r²SCAN+SOC predicts that Br6InLiRb2 (Fm-3m, cubic) has a spin-orbit split-off energy of 0.30 eV, a SOC-induced valence-band spin splitting of 0.00 meV, a valence-band spin-splitting coefficient α of 0.00 eV Å, a conduction-electron spin splitting of 0.00 meV and a spin-splitting strength α in the conduction band of 0.00 eV Å.
r²SCAN predicts that BiCuS3Sr (Pnma, orthorhombic) has a VB1–VB2 splitting of 0.00 eV.
r²SCAN predicts that As3CuHf2 (P-4m2, tetragonal) has an occupied As 4p band centre relative to E_F of -3.13 eV.
HSE06 gives Ba2BiTaO6 (C2/m) (+3% biaxial strain in the (100) plane) a computed E_g^dir of 3.483 eV. In experiments on Ba2BiTaO6 (R-3), the band gap is 3.2 eV (film, 40 nm, optical absorption).